Calculated properties

DFT-r2SCAN gives Sn₄GaZn₃Ba₂ [P4̄m2, no. 115] an incompressibility of 50 GPa.

r²SCAN+rVV10 predicts that ScBiO₄ [P2/c, no. 13] has an incompressibility of 153 GPa.

DFT-r2SCAN predicts that SnCu₃ [P6₃/mmc, no. 194] has an incompressibility of 124 GPa. In the lab, SnCu3 (Pmmn) shows a bulk modulus of 113.8 GPa (ultrasonic pulse-echo).

MACE-MPA-0 (machine-learned potential) predicts that YLa₂O₃ [P3̄m1, no. 164] has an incompressibility of 147 GPa.

DFT-r2SCAN predicts that GaIr₄Ca₂Ge₃ [P4̄m2, no. 115] has an incompressibility of 147 GPa.

DFT-r2SCAN gives Sc2HfZr3N6 [C2/m] an incompressibility of 250 GPa.

DFT-r2SCAN gives trigonal NbLiO₃ an incompressibility of 117 GPa. Measurements on it find a bulk modulus of 112 GPa.

r²SCAN+U gives VAlAsO₆ [P4₂nm, no. 102] an incompressibility of 251 GPa.

SCAN predicts that α-CsCl [Pm-3m] has an incompressibility of 22 GPa. In experiments on it, the bulk modulus is 18.2 GPa (isothermal, zero pressure).

r²SCAN+rVV10 predicts that ordered Cd₀.₅Zn₀.₅Te [Cm, no. 8] has an incompressibility of 46 GPa.

DFT-r2SCAN gives SrCuC₂O₆ [P1̄, no. 2] an incompressibility of 62 GPa.

HSEsol, Reuss's bound, as under hydrostatic pressure predicts that TiOCl [Pmmn, no. 59] has an incompressibility of 4 GPa. As measured, TiOCl (Pmmn) has a bulk modulus of 31 GPa (orthorhombic layered oxyhalide, ambient-pressure phase, 300 K, synchrotron x-ray powder diffraction).

PET-OMat-S (machine-learned potential) gives NaAgLiSb [P63mc] an incompressibility of 34 GPa.

DFT-r2SCAN predicts that Al₄AuCu₃La₂ [P4̄m2, no. 115] has an incompressibility of 91 GPa.

DFT-r2SCAN gives RhZr₄Mg [P4/mmm, no. 123] an incompressibility of 88 GPa.

DFT-r2SCAN gives AlScZn₃O₆ [R3m, no. 160] an incompressibility of 175 GPa.

DFT-r2SCAN predicts that CaCuRhF6 [P42nm] has an incompressibility of 87 GPa.

r²SCAN+rVV10 gives Y3HfSb5 [P63/mcm] an incompressibility of 74 GPa.

PET-OMat-S (machine-learned potential) predicts that Ag8Sn [I4/mmm] has an incompressibility of 82 GPa.

DFT-r2SCAN predicts that Sc₄N₂S₃ [C2/m, no. 12] has an incompressibility of 100 GPa.

DFT-r2SCAN predicts that NbRb₃SeSTe₂ [Cm, no. 8] has an incompressibility of 13 GPa.

DFT-r2SCAN gives Y2Ni4Ga3Si [P-4m2] an incompressibility of 127 GPa.

DFT (LDA) gives B₄SbAs₃ [P4̄3m, no. 215] an incompressibility of 136 GPa.

PET-MAD-S 1.6 (machine-learned potential) gives CuK₅SbAs [R3m, no. 160] an incompressibility of 19 GPa.

DFT-r2SCAN predicts that YNbRh2Bi2 [Pmn21] has an incompressibility of 117 GPa.

DFT-r2SCAN gives RuZr₆As₂ [P6̄2m, no. 189] an incompressibility of 130 GPa.

DFT-r2SCAN predicts that CuF₃ [P6₃22, no. 182] has an incompressibility of 95 GPa.

r²SCAN+rVV10 predicts that C₈H₁₄K₂O₁₂ [P2₁/c, no. 14] has an incompressibility of 22 GPa.

DFT-r2SCAN predicts that CePdSn [Pnma] has an incompressibility of 82 GPa.

PET-OMat-S (machine-learned potential) predicts that Hg4SSe2Te [R3m] has an incompressibility of 39 GPa.

r²SCAN+rVV10 predicts that C₁₀H₂₀MgO₁₂ [P1̄, no. 2] has an incompressibility of 26 GPa.

DFT-r2SCAN gives IrEuRbH₆ [F4̄3m, no. 216] an incompressibility of 36 GPa.